vlodavetsite (Ca2Al(SO4)2ClF2·4H2O)
functional: r²SCAN
cell volume per atom: 11.1 A^3/atom
expt.: volume 11.24 Å³/atom (diffraction)

RbNaS in P4/nmm
functional: r²SCAN+rVV10
cell volume per atom: 27.2 A^3/atom
expt.: volume 27.78 Å³/atom (diffraction)

V in Im-3m
functional: r²SCAN
cell volume per atom: 13.3 A^3/atom
expt.: volume 13.88 Å³/atom (diffraction)

TaMo8 in I4/mmm
functional: r²SCAN
cell volume per atom: 15.9 A^3/atom

Cu3Be5Fe2O5 in P3m1, no. 156
functional: r²SCAN
cell volume per atom: 8.8 A^3/atom

Y2Rh5P2 in P4/mmm, no. 123
functional: GGA-PBEsol
cell volume per atom: 15.7 A^3/atom

CsErSe2 in R-3m
functional: MACE-MPA-0 (machine-learned potential)
cell volume per atom: 32.7 A^3/atom

PdTiO2 in I-4, no. 82
functional: r²SCAN+U
cell volume per atom: 11.3 A^3/atom